According to lab measurements, ScNiSb (F-43m, 12 atoms per cell, X-ray diffraction) has a volume of the conventional unit cell of 224 Å³. In the laboratory, LuAuGe (P63mc, Z = 2, X-ray diffraction) shows a volume of the conventional unit cell of 118 Å³. According to lab measurements, C9H10O2 (P21, Z = 2, 173 K, diffraction) has a volume of the conventional unit cell of 388 Å³. In the laboratory, SrFe12O19 (M-type hexaferrite, P63/mmc, 64 atoms per cell, powder, X-ray diffraction) shows a volume of the conventional unit cell of 693 Å³. According to lab measurements, Cs2TiBr6 (vacancy-ordered double perovskite, cubic, Fm-3m, 36 atoms per cell, powder XRD) has a volume of the conventional unit cell of 1210 Å³. In the laboratory, Ti4C2S2 (hexagonal, P63/mmc, 8 atoms per cell) shows a volume of the conventional unit cell of 100 Å³. In the laboratory, OsS2 (pyrite, Pa-3, 12 atoms per cell) shows a volume of the conventional unit cell of 177 Å³. In the laboratory, C11H5BrF2 (P-1, 38 atoms per cell, 150 K, diffraction) shows a volume of the conventional unit cell of 440 Å³. According to lab measurements, Sm3Si6N11 (tetragonal, P4bm, Z = 2) has a volume of the conventional unit cell of 483 Å³. In the laboratory, CoTa2O6 (trirutile, P42/mnm, Z = 2) shows a volume of the conventional unit cell of 206 Å³. In the laboratory, NpAl2 (cubic Laves phase, Fd-3m, Z = 8) shows a volume of the conventional unit cell of 472 Å³. In the laboratory, Ba2CoGe2O7 (tetragonal melilite, P-421m, Z = 2, single crystal, 300 K, single-crystal neutron diffraction) shows a volume of the conventional unit cell of 391 Å³. In the laboratory, NaP2H12C3NO8 (P-1, 54 atoms per cell, 120 K, diffraction) shows a volume of the conventional unit cell of 485 Å³. According to lab measurements, BaYb2Se4 (Pnma, Z = 4, 100 K, diffraction) has a volume of the conventional unit cell of 769 Å³. According to lab measurements, Zr6Al2Fe (P-62m, Z = 1, diffraction) has a volume of the conventional unit cell of 183 Å³. In the laboratory, Li4UO5 (tetragonal, I4/m, 20 atoms per cell) shows a volume of the conventional unit cell of 201 Å³. According to lab measurements, SbAs (R3m, hexagonal axes, 6 atoms per cell, single crystal, 295 K, single-crystal X-ray diffraction) has a volume of the conventional unit cell of 156 Å³. According to lab measurements, CuGaSe2 (chalcopyrite, I-42d, 16 atoms per cell, 298 K) has a volume of the conventional unit cell of 348 Å³. In the laboratory, Zn2P3H17C4N2O12 (Pc, Z = 2, 295 K, diffraction) shows a volume of the conventional unit cell of 744 Å³.